First-principles data

formula, symmetry, case, theory, remark, result, experiment
K4Er(P3O9)2Cl·3H2O, No. 176, -, r²SCAN, -, field gradient Vzz (Cl) -0.024 ×10²¹ V/m²; field gradient's asymmetry (Cl) 0.00; quadrupole coupling size (Cl) 0.047 MHz; highest NQR line (Cl) 0.024 MHz, -
francium neptunium oxide (Fr2NpO3), No. 36, -, r2SCAN+U, -, magnetisation 0.23 T, -
MoO3-II, P21/m, +3% biaxial strain in the (001) plane, rVV10, without LO-TO splitting, highest zone-center phonon frequency 986 cm⁻¹, "unstrained MoO3 (orthorhombic alpha, Pnma): highest zone-centre phonon 994 cm⁻¹ (powder, micro-Raman)"
Hf2P2O12S, No. 9, -, r²SCAN, signs depend on the cell's orientation, piezoelectric stress coefficient (e31) -0.01 C/m²; piezoelectric stress coefficient (e32) -0.04 C/m²; piezoelectric stress coefficient (e33) -0.03 C/m²; piezoelectric stress coefficient (e35) 0.07 C/m², -
ScHfSb2, R-3m, -, r²SCAN, -, "electrons per atom (filled shells, Sc 3d) 1.9; band centre from the Fermi level (filled shells, Sc 3d) -2.68 eV; electrons per atom (filled shells, Hf 5d) 3.0; band centre from the Fermi level (filled shells, Hf 5d) -3.11 eV; electrons per atom (filled shells, Sb 5s) 1.5; band centre from the Fermi level (filled shells, Sb 5s) -10.22 eV", -
ZnVO3, P-1, -, r2SCAN+U, -, nearest neighbours (V–O) 1.76 Å, -
HfTi2Ga2 intermetallic, No. 127, "(1 0 0) surface plane, film 10.8 angstroms in thickness", r²SCAN, -, surface energy 2.21 J/m², -
SrZn2In3, C2/m, -, r²SCAN, -, interband ε2 (3 eV) 14; interband ε2 (5 eV) 3.0, -
lanthanum gallium aluminum oxide (LaGaAl2O6), No. 2, -, HSE06, -, formation energy -2.92 eV per atom, -
potassium cerium niobium oxide (KCeNbO5), No. 15, -, r²SCAN, -, nearest neighbours (Nb–O) 1.85 Å; nearest neighbours (Ce–O) 2.11 Å; nearest neighbours (K–O) 2.67 Å, -
magnesium sulphate (MgSO4), No. 82, -, r2SCAN shifted to the HSE06 gap, -, onset of direct absorption at 1 per μm 8.74 eV; theoretical onset above band gap 1.25 eV; onset of direct absorption at 10 per μm 9.59 eV; direct absorption at 589 nm 0.00 per μm; efficiency of an ideal solar cell 0.5 μm thick by direct absorption 0.0 %, -
MgPSeS2, No. 12, -, HSE06, -, electronic permittivity 5.00; refractive index 2.24; birefringence 0.381; reflectance below the gap 0.146; electronic polarisability 15.1 Å³ per formula unit, -
alpha-MgCl2, R-3m, "sheet, 1 layer", HSE06+D3, -, theoretical smallest direct gap 7.498 eV; hole mass (harmonic mean over directions) 0.943 m_e, bulk MgCl2 (R-3m): band gap 9.2 eV
Ag2GaSe2S, Cc, -, r²SCAN, -, mean Bader basin volume (Ag) 22.3 Å³; mean Bader basin volume (Ga) 14.3 Å³; mean Bader basin volume (Se) 30.2 Å³; mean Bader basin volume (S) 25.7 Å³, -
La2Cu4GaAl, P-3m1, -, r²SCAN, -, absorption of a small sphere in water (400 to 700 nm) 25 μm²/μm³; absorption of a small sphere in water (700 to 1350 nm) 5.0 μm²/μm³, -
yttrium scandium gallium carbide (YSc2GaC), No. 123, -, r²SCAN, -, bulk modulus 98 GPa, -
Ni2In/GaN (10-10) contact, -, -, r2SCAN with HSE06 band edges, this method failed its lab check, electron barrier 1.53 eV; hole barrier 1.62 eV, -
pyrochlore lanthanum hafnium oxide, -, -, r²SCAN, -, mean phonon frequency (La) 129 cm-1; mean phonon frequency (Hf) 158 cm-1; mean phonon frequency (O) 402 cm-1, -
lithium cerium uranium fluoride (Li2CeUF8), No. 82, -, r2SCAN+U, -, volume 13.5 Å³ per atom, -
manganese cobalt germanide (MnCo5Ge3), No. 193, (10-10) surface plane, r²SCAN, -, surface energy 1.37 J/m², -
ZrPdSi, P-62m, -, r²SCAN, -, formation energy -1.00 eV per atom, -
interface between Zn (0001) and KMgF3 (110) (cubic perovskite structure), -, -, r2SCAN+rVV10 with HSE06 band edges, -, electron barrier 3.13 eV, -
Ag2CaGeF8, No. 10, -, r²SCAN, -, hole mass (along b) 5.1 m_e; hole mass (at 16° from [101]) 42 m_e, -
diamond cubic Si, Fd-3m, N on Si's site next to interstitial N, HSE06, shallow levels aren't counted, only stable charge 0 e, -